Crystal	Symmetry	System	observed	Method	Remark	Result
Cr₂Tl	I4/mmm	-	-	HSE06	-	c13 121.3 GPa; c33 220.6 GPa; c44 99.13 GPa; Hill-averaged Poisson ratio 0.264; vL (polycrystal) 5.075 km/s; transverse sound velocity vt of the polycrystalline aggregate 2.873 km/s
Li₄Ca₂ThAs₄	Immm	-	-	r2SCAN	-	calculated energy band gap 0.5 eV
Rb₄PdAs₂S₈	P1̄	-	-	r²SCAN+rVV10	-	B/G ratio 2.24; longitudinal sound velocity vL 2.75 km/s; S-wave velocity VS 1.46 km/s; mean sound velocity vm 1.63 km/s; Debye temperature θD 159 K; minimum lattice thermal conductivity κ_min 0.34 W/m-K
Na₄ThS₄	C2/m	-	-	r²SCAN+rVV10	-	hole effective mass along [010] 0.94 m_0; mh at 16° to the (001) plane normal 3.8 m_0; mh at 16° to [100] 8.0 m_0
Ni2B on ZnO(0001)	-	-	-	r²SCAN with HSE06 band edges	this method failed its lab check	barrier height ΦBn -1.17 eV; barrier height ΦBp 3.67 eV
2H-WSSe	-	-	WSSe (P3m1): optical gap 1.9 eV (film, 1 layer, 0 K, photoluminescence)	TASK	-	calculated energy band gap 0.0 eV
TiNi₂Al₃	P4/mmm	-	-	r2SCAN	-	electronic density of states at the Fermi level N(EF) 0.47 per eV per atom
La₃Ni₂O₇ (100) surface	Cmcm	top layer O, then La	-	r2SCAN	-	surface energy γ 1.0 J/m^2
Ba₄IrGa	C2/c	-	-	r2SCAN	-	PDOS(EF) of barium 5d orbitals per eV per atom of Ba 0.31; PDOS(EF) of iridium 5d orbitals per eV per atom of Ir 0.13; PDOS(EF) of gallium 4s orbitals per eV per atom of Ga 0.009; PDOS(EF) of gallium 4p orbitals per eV per atom of Ga 0.56
K2ThF7	C2/c	-	-	r2SCAN	-	convex hull distance ΔE_hull 28 meV/atom; cohesion energy 4.86 eV atom⁻¹; D_calc 4.76 g/cc; ΔEf with SOC -3.482 eV atom⁻¹
Ca₂CoIrO₆ (010) surface	P2₁/c	top layer O, then O, pattern: 2 of 2 that end so	-	r²SCAN+U	-	Co magnetic moment (topmost sites, within atomic spheres) 2.44 μ_B; Ir magnetic moment (topmost sites, within atomic spheres) 0.95 μ_B
Ge2Se3	R-3m	-	-	r²SCAN+rVV10	-	elastic constant C11 93.5 GPa; elastic constant C12 40.8 GPa; elastic constant C13 22.7 GPa; elastic constant C33 42.2 GPa; elastic constant C44 4.4 GPa; elastic constant C14 0.2 GPa
SeO₃	R3̄c	-	SeO3 (P-421c): volume 15.32 Å³/atom (diffraction)	PBEsol	-	V/N 10 Å3/atom
Hf₂NbFe₅B₂	P4/mbm	-	-	r2SCAN	-	worst-axis ρ0λ 48.8 ×10⁻¹⁶ Ω m²; spin polarization P of the electric current 1 %
EuO	Fm3̄m	-	C11 190 GPa (ultrasonic velocity), C12 42 GPa (ultrasonic velocity)	r²SCAN+D3	-	G (polycrystalline average) 67.3 GPa; isotropic Young's modulus 167 GPa; ν_iso 0.243; c11 228 GPa; c12 48.7 GPa; c13 48.7 GPa
Cs₂ZrCl₄Br₂	C2/m	-	-	PBEsol	-	static relative permittivity 9
K₅PS	P4/mmm	-	-	PBEsol	-	bulk modulus K 18 GPa
NaRhS₂	P3̄m1	-1% uniaxial strain along [11-20]	-	PBEsol	-	V/N 17 Å3/atom
MnNi4	Cmmm	-	-	r²SCAN, quasi-harmonic to first order	-	mean linear thermal expansion coefficient at 300 K from r2SCAN 11.33 ppm/K; mean αL (r²SCAN, 300–1000 K) 12.3 ppm/K; r2SCAN Grüneisen parameter γ at 300 K 1.84; αV BT (300 K, r²SCAN) 6.42 MPa/K
Y₆Sn₂BiSe₃	C2/m	-	-	r²SCAN+rVV10	-	unscreened intraband plasma energy 3.14 eV; unscreened plasma energy (minimum over polarisation directions) 3.05 eV; energy of the lowest-lying plasmon 15.25 eV; solar absorptance of an opaque sample 61 %; luminous transmittance T_lum for a 10 nm thin film 38 %; spectral extent of optical hyperbolicity 0.00 eV
CuAsF₆	R3̄	-	-	r2SCAN	-	bulk modulus K 18 GPa
Y2AgP2O	C2/m	-	-	r²SCAN with spin–orbit coupling	The undoped crystal's own electrons and holes change the coefficient by 10 μV/K or more up to 10¹⁹ per cm³ at 300 K, up to 10²⁰ at 600 K and up to 10²⁰ at 900 K, and the second set's often at heavier doping and lower temperature too. Those values, of which some even have their sign reversed, hang on the gap, and on giving electrons and holes the same relaxation time. r2SCAN usually makes a gap too narrow. HSE06 gives these bands a gap of 0.35 eV	undoped Seebeck coefficient at 300 K -14 μV/K; undoped Seebeck coefficient at 600 K -8 μV/K; undoped Seebeck coefficient at 900 K 1 μV/K
Sr₂Ca₂I₃Br₅	Cm	-	-	r²SCAN+D3(BJ)	-	mean interatomic distance between iodine and its 3 nearest neighbouring atoms 3.182 Å; mean interatomic distance between bromine and its 3 nearest neighbouring atoms 2.992 Å
Ni₃Zn₄	R3̄m	-	-	r2SCAN	-	formation energy from the elements -0.2 eV atom⁻¹
Ta₄Ir₂N (331) surface	Fd3̄m	-	-	r2SCAN	-	surface energy γ 2.7 J/m^2
RbLuO₂	R3̄m	point defect Luᵢ	-	r²SCAN with HSE06 band edges	further charges may be stable	photoluminescence linewidth at 300 K for recombination of a valence-band hole with the defect in charge state +1 0.46 eV
Y₆RuO₁₂ (0001) surface	R3̄	top layer 3 O, then 3 O and 3 Y	-	r2SCAN	-	mean tensile surface stress (τ11 + τ22)/2 1.5 N/m
Fe3CoBe16Si4	P-43m	-	-	r2SCAN	-	shear elastic modulus 166 GPa; Young's modulus of elasticity 380 GPa
Sc₄S	R3̄m	at 2 GPa	-	PBEsol	-	average DOS within approximately ±0.2 eV of the Fermi level 1.285 states/eV per atom
MgRh₄Al₃	P4/mmm	-	-	r2SCAN	-	bulk modulus K 192 GPa
SnSi8C	R3m	-	-	r2SCAN	-	V/N 19 Å3/atom
Ge-III	-	-1.5% biaxial strain in the (001) plane	-	LDA	-	strain energy 5.097 meV/atom; average in-plane stress (tensile positive) -2.683 GPa